{"compound": "V2Ru3Zn", "space_group": "P4/mmm", "system": "ε_[001] = -1.6%, uniaxial", "method": "BEEF-vdW", "volume per atom [A^3/atom]": 13.7}
{"compound": "SrCa5S6", "space_group": "C2/m", "system": "missing strontium atom (VSr), optimal growth conditions for forming the defect", "method": "r2SCAN with HSE06 band edges", "formation energy (charge -2, Fermi level at VBM) [eV]": 4.46}
{"compound": "BaY2AgAu2In3", "space_group": "Amm2", "method": "r²SCAN", "volume per atom [A^3/atom]": 24.9}
{"compound": "Sr3NpO6", "space_group": "R-3", "method": "r2SCAN+U", "average partial charge on strontium by Bader partitioning [e]": 1.61, "average partial charge on neptunium by Bader partitioning [e]": 2.78, "average partial charge on oxygen by Bader partitioning [e]": -1.27}
{"compound": "Li4Ba4ScB30", "space_group": "P4/m", "method": "r²SCAN", "G-modulus [GPa]": 140, "Young's modulus [GPa]": 321}
{"compound": "Cu2HgSnTe2S2", "space_group": "C2", "method": "r2SCAN+rVV10", "elastic stiffness constant C44 [GPa]": 28.8, "elastic stiffness constant C55 [GPa]": 20.0, "elastic stiffness constant C66 [GPa]": 31.8, "elastic stiffness constant C15 [GPa]": -8.0, "elastic stiffness constant C25 [GPa]": 1.7, "elastic stiffness constant C35 [GPa]": 7.5}
{"compound": "ordered Sn2Se0.5S2.5", "space_group": "C2/m", "method": "HSE", "theoretical band gap [eV]": 0.00}
{"compound": "TaGe", "space_group": "P213", "method": "GGA-PBEsol", "volume per atom [A^3/atom]": 16.5}
{"compound": "Pb2BiTaO6", "space_group": "C2/m", "system": "biaxially strained by -1% in the (100) plane", "method": "rev-vdW-DF2", "hole eff. mass (directional harmonic avg.) [m_0]": 0.513, "energy difference ΔE with respect to the unstrained lattice [meV atom⁻¹]": 2.028, "mean in-plane stress σ_∥ (positive = tensile) [GPa]": -2.447}
{"compound": "Pd5Pt", "space_group": "C2/m", "method": "HSE", "theoretical band gap [eV]": 0.00}
{"compound": "Ca3Pd2Al9", "space_group": "Immm", "method": "r²SCAN", "electronic density of states at the Fermi level N(E_F) [per eV per atom]": 0.32}
{"compound": "Fe3Sn", "space_group": "P63/mmc", "system": "+1% strain along [1-100], no Poisson relaxation", "method": "HISS", "remark": "doubtful: the cells may be in different spin or electronic states, so their differences needn't come from the stated change", "total magnetic moment per atom [μB per atom]": 2.12, "observed": "unstrained Fe3Sn (P63/mmc): saturation moment per atom 1.7 μB (single crystal, 2 K, SQUID magnetometry)"}
{"compound": "Ni3AuSn2", "space_group": "P6/mmm", "system": "P6/mmm-ordered, unlike-pair fraction 33%", "method": "MACE-MPA-0 (machine-learned potential)", "E_f [eV atom⁻¹]": -0.14}
{"compound": "MgCaO2", "space_group": "R3m", "system": "at 4 gigapascals", "method": "r2SCAN+D4", "remark": "without LO-TO splitting", "top zone-centre optical mode [1/cm]": 590}
{"compound": "Y2Ni2Sn", "space_group": "Immm", "method": "r²SCAN", "elastic stiffness constant C11 [GPa]": 151, "elastic stiffness constant C12 [GPa]": 84.7, "elastic stiffness constant C13 [GPa]": 86.7, "elastic stiffness constant C22 [GPa]": 135, "elastic stiffness constant C23 [GPa]": 65.5, "elastic stiffness constant C33 [GPa]": 122}
{"compound": "Ti3CSbN", "space_group": "P-3m1", "method": "r²SCAN", "ε_1 at 633 nm": -8.5, "absorptive part ε_2 of the complex permittivity for 633 nm light": 14}
{"compound": "CsPuAu2Sb2", "space_group": "P-3m1", "method": "r2SCAN+rVV10", "principal component of the electric field gradient at the cesium site [×10²¹ V/m²]": -7.01, "absolute value of eQV_zz/h at the cesium nucleus [MHz]": 0.581, "highest NQR transition frequency for Cs [MHz]": 0.125, "principal component of the electric field gradient at the antimony site [×10²¹ V/m²]": -25.7}
{"compound": "InAsO4·H2O", "space_group": "P-1", "method": "r²SCAN", "theoretical direct gap E_g^dir [eV]": 3.25}
{"compound": "Y2Rh5Sb2", "space_group": "P4/mmm", "method": "r²SCAN", "imaginary dielectric function ε_2 (interband only) at 3 eV": 10, "imaginary dielectric function ε_2 (interband only) at 5 eV": 7.5}
{"compound": "Ag2S", "space_group": "Cmcm", "system": "non-spin-polarized", "method": "r2SCAN+rVV10", "mass per unit volume [g/cm³]": 7.09, "cohesive energy of the solid [eV atom⁻¹]": 3.25, "observed": "Ag2S (P21/c): cohesive energy 3.03 eV per atom (heats of formation); Ag2S (acanthite, P21/c): density 7.2 g/cm³"}
{"compound": "Y4RhAg3", "space_group": "P4/mmm", "method": "r²SCAN", "electronic density of states at the Fermi level N(E_F) [per eV per atom]": 0.65}
{"compound": "Eu2O2(CO3)", "space_group": "Cmcm", "method": "r²SCAN", "c-axis hole effective mass [m_0]": 2.8, "hole effective mass along the b axis [m_0]": 5.4, "a-axis hole effective mass [m_0]": 6.5}
{"compound": "C17H16ClN3O2", "space_group": "P-1", "method": "r2SCAN+rVV10", "E_f [eV atom⁻¹]": -0.12}
{"compound": "monoclinic ZrO2", "space_group": "P21/c", "system": "silicon–hafnium complex (SiZr–HfZr)", "method": "HSE", "complex binding energy for (Hf_Zr-Si_Zr)^{+} formed from Hf_Zr^{0} + Si_Zr^{+} (energy cost of separating the pair) [eV]": -0.04, "complex binding energy for (Hf_Zr-Si_Zr)^{0} formed from Hf_Zr^{0} + Si_Zr^{0} (energy cost of separating the pair) [eV]": -0.01, "complex binding energy for (Hf_Zr-Si_Zr)^{-} formed from Hf_Zr^{0} + Si_Zr^{-} (energy cost of separating the pair) [eV]": 0.02}